{"formula": "TaNO", "sg": "I41md", "case": "+0.75% biaxial strain in the (001) plane", "xc": "PET-OMAD-S (machine-learned potential)", "volume [Å^3/atom]": 13.0, "experiment": "unstrained TaNO (P21/c): volume 10.76 Å³/atom (diffraction)"}
{"formula": "Ag3LuBr6", "sg": "R3", "case": "with the lattice vectors of Na3LuBr6", "xc": "PBEsol", "remark": "without LO-TO splitting", "top zone-centre optical mode [cm-1]": 161}
{"formula": "Ti6SiC4", "sg": "Cmcm", "xc": "r2SCAN", "net spin moment [μ_B/atom]": 0.00}
{"formula": "La2SnO2S3", "sg": "Pnma", "case": "at 300 K", "xc": "r2SCAN", "κ_L ∥ a (within one 100 nm grain) [W/(m·K)]": 2.0, "grain-interior phonon thermal conductivity parallel to b at 100 nm grain size [W/(m·K)]": 0.85, "κ_L ∥ c (within one 100 nm grain) [W/(m·K)]": 1.8}